Simulation summary

## Pt2RhSi (C2/m)
r2SCAN results
density: 15.13 g/cc
cohesive energy: 5.92 eV atom⁻¹
N(E_F): 0.74 per eV per atom

## 10^19.95 cm⁻³ Na-doped SnSe from growth at 700 °C and anion share 1
HSE (33% exact exchange) defect energies in mass action results
base-10 logarithm of the hole concentration per cm³: 20.07
supersaturation expressed as a chemical potential difference: -0.0423 eV

## KGdPd6 (Fm-3m)
r2SCAN results
remark: the magnetic order is undecided
total magnetic moment per atom: 0.00 μB per atom

## Cs2Pt3Po4 (C2/m)
r2SCAN+rVV10 results
total magnetic moment per atom: 0.00 μB per atom

## Ca3UO6 (P2_1/c)
r2SCAN results
volume per atom: 14.1 Å³ per atom
measured: Ca3UO6 (P21): volume 14.16 Å³/atom (diffraction)

## Cs2RbGaF6 (Fm-3m)
r2SCAN results
density: 4.63 g/cc
formation energy ΔE_cp relative to the most competing phases: -20 meV atom⁻¹
cohesive energy: 4.09 eV atom⁻¹

## BiSb3Te6 (Cm), freestanding sheet, 1 monolayer
PET-OMAD-S+D3(BJ) (machine-learned potential) results
cleavage energy: 0.77 J/m^2

## rhombohedral BN, freestanding sheet, 1 monolayer
rev-vdW-DF2 results
theoretical band gap: 4.29 eV
measured: BN (R3m): optical gap 6.15 eV (film, 1 layer, 4 K, deep-UV reflectance contrast)